{"formula": "manganese iron silicide Mn3Fe3Si2", "sg": "I213", "xc": "GGA-PBE", "mean atomic volume [Å3/atom]": 11.5}
{"formula": "magnesium cadmium sulfide MgCd2S3", "sg": "I-4m2", "xc": "GGA-PBE", "mean atomic volume [Å3/atom]": 25.5}
{"formula": "Zn2H3(BF4)", "sg": "Pmn21", "xc": "r2SCAN+rVV10", "mean atomic volume [Å3/atom]": 11.7}
{"formula": "ZrTeSe", "sg": "P-3m1", "xc": "r2SCAN+rVV10", "mean atomic volume [Å3/atom]": 28.1}
{"formula": "thorium iron antimonide Th3Fe3Sb4", "sg": "I-43d", "xc": "r²SCAN", "mean atomic volume [Å3/atom]": 23.0}
{"formula": "SnGe", "sg": "F-43m", "case": "-0.8% biaxial strain in the (001) plane", "xc": "GFN1-xTB (tight binding)", "mean atomic volume [Å3/atom]": 28.1}
{"formula": "Rb6Po2S", "sg": "P-62m", "xc": "r2SCAN+rVV10", "mean atomic volume [Å3/atom]": 42.6}
{"formula": "hexagonal palladium monotelluride", "xc": "r2SCAN+rVV10", "mean atomic volume [Å3/atom]": 21.4, "lab value": "volume 21.17 Å³/atom (diffraction)"}
{"formula": "CaF2-type cobalt disilicide", "xc": "GGA-PBEsol", "mean atomic volume [Å3/atom]": 12.5, "lab value": "volume 12.87 Å³/atom (diffraction)"}
{"formula": "iron niobium nitride FeNbN2", "sg": "P63/mmc", "xc": "r²SCAN", "mean atomic volume [Å3/atom]": 10.0}
{"formula": "half-Heusler LiMgSb", "xc": "r2SCANh", "mean atomic volume [Å3/atom]": 24.2}
{"formula": "Ca3H4(CN2)", "sg": "R-3m", "xc": "r2SCAN+rVV10", "mean atomic volume [Å3/atom]": 13.6}